Calculated properties

r²SCAN predicts that NaTlBaO₃ (C2/c, monoclinic) has a V/N of 16 A^3/atom.
r²SCAN with HSE06 band edges predicts that a hydrogen vacancy in SrMgNiH₄ (P2₁3, cubic) (site 4a at 0.93 0.93 0.93, in equilibrium with the phases into which the crystal would decompose) (remark: further charges may be stable) has a charge-state +1 formation energy (E_F at the VB maximum) of -0.41 eV, a charge-state 0 formation energy (E_F at the VB maximum) of 0.84 eV and a charge-state -1 formation energy (E_F at the VB maximum) of 2.90 eV.
r²SCAN+U gives Mg₇FeSi₄O₁₆ (P1̄, triclinic) (at 300 K) a median heat-carrier speed in the least thermally conductive direction of 3.0 km/s and a median τ_ph (heat carriers, lowest-κ direction) of 7.8 ps.
a hybrid's calculation of manganese's light (HSE06 ΔSCF on r²SCAN+U's structure, scaled to measurement) predicts that SrCaW₂O₈ (I4̄, tetragonal) has a Mn²⁺ emission energy of 2.28 eV.
HSE12s predicts that Ca₃CuN₂O (P4/mmm, tetragonal) has a bulk modulus of 99 GPa.
r²SCAN+U+rVV10 predicts that Ni3(P2O7)2 (P-1) has a net spin moment of 0.0 μB per atom.
r²SCAN gives VSn₄ (Im3̄m, cubic) a V_zz at the V nucleus of 0.02 ×10²¹ V/m², a V_zz at the Sn nucleus of -22.4 ×10²¹ V/m² and an EFG asymmetry (Sn) of 0.00.
HSE gives TlBiSnS3 (P21/m) a theoretical E_g^dir of 1.38 eV, a theoretical SOC-corrected band gap of 0.94 eV and a theoretical SOC-corrected minimum direct gap of 1.06 eV.
r²SCAN predicts that a (100)-oriented Cs₂NaInF₆ surface (Fm3̄m, cubic) (outermost layer a half layer of Cs, subsurface F, from the bulk band edges) has a surface ionisation energy of 7.2 eV.
r²SCAN+rVV10 gives TmH2Br (R-3m) an average Bader volume per Tm atom of 13.4 Å³, an average Bader volume per H atom of 7.2 Å³ and an average Bader volume per Br atom of 31.2 Å³.
mBJ predicts that SrZnGe2O6 (R-3) (remark: doubtful) has a harmonic mean of the directional hole effective masses of 3.000 mₑ.
r²SCAN predicts that CaVTeO₆ (P3̄1c, trigonal) has a magnitude of the O quadrupole coupling constant of 6.16 MHz and a max. NQR freq. (O) of 1.75 MHz.